compound & symmetry & system & experimental value & theory & remark & result \\
\hline
ordered Mg$_{0.75}$Zn$_{0.25}$O & Cmmm & under 6 GPa & - & DFT-r2SCAN & - & longest distance from O to its first shell of neighbours 2.111 Å; change in volume -3.139 % \\
Tc$_9$Ni & Amm2 & - & - & anisotropic Eliashberg theory in PBEsol & - & superconducting temperature by anisotropic Eliashberg theory 10.2 K \\
DyPtSn & P$\bar{6}$2m & - & - & DFT-r2SCAN & - & elastic constant (C11) 205 GPa; elastic constant (C12) 77.9 GPa; elastic constant (C13) 90.3 GPa; elastic constant (C33) 169 GPa; elastic constant (C44) 67.4 GPa \\
YAgO & P4/nmm & - & - & SevenNet-l3i5 (machine-learned potential) & without LO-TO splitting & highest zone-center phonon frequency 468 cm-1 \\
ZrTaSi$_2$AsS & P4/nmm & - & - & DFT-r2SCAN & - & net magnetic moment 0.00 μB/atom \\
Ni4B3 on β-Ga2O3(001) & - & - & - & r2SCAN with HSE06 band edges & this method failed its lab check & electron barrier 0.74 eV; hole barrier 3.45 eV \\
CaNiSc$_4$O$_8$ & R3m & - & - & r2SCAN+U & - & volume 12.5 Å³/atom \\
Be$_4$HgTe$_5$ & I$\bar{4}$m2 & - & - & DFT-r2SCAN & - & volume 25.0 Å³/atom \\
FePt$_6$Sn & P4/mmm & - & - & DFT-r2SCAN & - & states at the Fermi level per eV per atom of its element (Fe 3d) 0.11; states at the Fermi level per eV per atom of its element (Pt 5d) 0.59; states at the Fermi level per eV per atom of its element (Sn 5s) 0.009; states at the Fermi level per eV per atom of its element (Sn 5p) 0.063 \\
NaAu(CN$_3$S$_2$)$_2$·3H$_2$O & P$\bar{1}$ & - & - & r2SCAN+rVV10 shifted to the HSE06 gap & - & onset of direct absorption at 1 per μm 3.28 eV; calculated onset above band gap 0.46 eV; onset of direct absorption at 10 per μm 3.47 eV; direct absorption at 589 nm 0.00 per μm; efficiency of an ideal solar cell 0.5 μm thick by direct absorption 2.0 % \\
Ag$_3$InGa$_9$ & C2/m & - & - & DFT-r2SCAN & - & permittivity at 633 nm (ε1) -39; permittivity at 633 nm (ε2) 26 \\
Sr$_3$NiFe$_2$O$_9$ & P$\bar{3}$m1 & - & - & r2SCAN+U & - & log moment slope with log volume 0.67; hydrostatic bulk modulus 147 GPa \\
TaOsAgO$_6$ & P312 & biaxially strained by +1% in the (0001) plane & - & DFT-HSE06 & - & calculated band gap 0.00 eV \\
YCr4C4 & I4/m & - & - & DFT-r2SCAN & - & magnetisation 0.43 T; spin polarisation at Fermi level 40 % \\
Mg$_4$ZnCdO$_6$ & C2 & +1% axial strain in the [010] direction & - & DFT-r2SCAN & - & mean electron effective mass 0.31 m_e \\
NaV$_2$O$_4$ & C2/c & - & - & r2SCAN with spin–orbit coupling & - & orbital moments (spins along [−0.03 0 1], V) -0.026 μB; orbital moments (spins along b, V) -0.023 μB \\
calcium acid pyrophosphate & C2/c & point defect S$_\text{O}$, Wyck. 4e, frac. coords 0 0.53 0.25, defect's lowest-energy growth limit & - & r2SCAN with HSE06 band edges & further charges may be stable & formation energy with Fermi level at valence band top (charge +2) -0.23 eV; formation energy with Fermi level at valence band top (charge +1) 0.20 eV; formation energy with Fermi level at valence band top (charge 0) 1.50 eV \\
Li3Tl & Fm-3m & - & - & DFT-r2SCAN & - & elastic constant (C11) 32.8 GPa; elastic constant (C12) 21.4 GPa; elastic constant (C44) 27.0 GPa \\
HgCd$_3$S$_3$Se & R3m & - & - & B3LYP & - & lowest optical phonon at the zone centre (negative if imaginary) 25.91 cm⁻¹ \\
V$_{10}$NbW & C2/m & ordered Immm structure & - & HSEsol & - & density of states within about 0.4 eV of the Fermi level 1.159 states/eV per atom \\
K4P4O12·2H2O & P-1 & - & - & DFT-r2SCAN & - & electron density of states mass 0.55 m_e; effective density of conduction states at 300 K 1e+19 per cm³; distance to the next conduction band 1.01 eV; hole density of states mass 16 m_e; effective density of valence states at 300 K 1.5e+21 per cm³; distance to the next valence band 0.00 eV \\
ScSnF$_7$ & Imma & - & - & DFT-r2SCAN & - & volume 16.6 Å³/atom \\
BaSrCr$_2$O$_8$ & R$\bar{3}$ & negative charge carriers (e⁻) & - & HSE06 with spin–orbit coupling & The electrons are so heavy that they may hop rather than move in bands, which the calculation assumes & Seebeck coefficient at 300 K (doping 1e+18 per cm³) -830 μV/K; Seebeck coefficient at 300 K (doping 1e+19 per cm³) -632 μV/K; Seebeck coefficient at 300 K (doping 1e+20 per cm³) -433 μV/K; Seebeck coefficient at 300 K (doping 1e+21 per cm³) -234 μV/K \\
scheelite-type barium tungstate & - & initial structure: C2/c & - & DFT-PBEsol & - & shear modulus (Hill average) 25.18 GPa; Young's modulus (Hill average) 66.65 GPa; elastic constant C11 98.13 GPa; elastic constant C12 59.50 GPa; elastic constant C13 43.89 GPa \\
LaHfPd$_2$ & R$\bar{3}$m & - & - & DFT-r2SCAN & - & mean Bader charge (La) 1.49 e; mean Bader charge (Hf) 1.39 e; mean Bader charge (Pd) -1.44 e \\
KCe2AgSe4 & Cmcm & - & - & r2SCAN+rVV10 & - & mean Bader charge (K) 0.83 e; mean Bader charge (Ag) 0.16 e; mean Bader charge (Ce) 1.80 e; mean Bader charge (Se) -1.15 e \\
ScGaHfO$_5$ & P2/m & - & - & DFT-r2SCAN & - & formation energy -3.26 eV/atom \\
C9H4FeN2O4 & P21/c & - & - & r2SCAN+rVV10 & - & energy above hull 190 meV/atom; cohesive energy 5.66 eV/atom; density 2.23 g/cm³ \\
D022 VNi3 & I4/mmm & - & volume = 11.31 Å³/atom (diffraction) & PBE+D3 & - & volume 10.8 Å³/atom \\
ScCoCuSi2 & I-4m2 & - & - & DFT-r2SCAN & - & electrons per atom (filled shells, Sc 3d) 2.0; band centre from the Fermi level (filled shells, Sc 3d) -2.30 eV; electrons per atom (filled shells, Co 3d) 7.9; band centre from the Fermi level (filled shells, Co 3d) -2.35 eV; electrons per atom (filled shells, Cu 3d) 9.7; band centre from the Fermi level (filled shells, Cu 3d) -4.30 eV \\
BaCa2P2 & P-3m1 & at 300 K & - & r2SCAN+rVV10 & - & frequency below which heat is carried in 100 nm grains (50%) 69 cm-1; frequency below which heat is carried in 100 nm grains (90%) 253 cm-1 \\
Ag$_3$SiTe$_4$ & I$\bar{4}$2m & - & - & r2SCAN+rVV10 & - & nearest neighbours (Si–Te) 2.53 Å; nearest neighbours (Ag–Te) 2.74 Å \\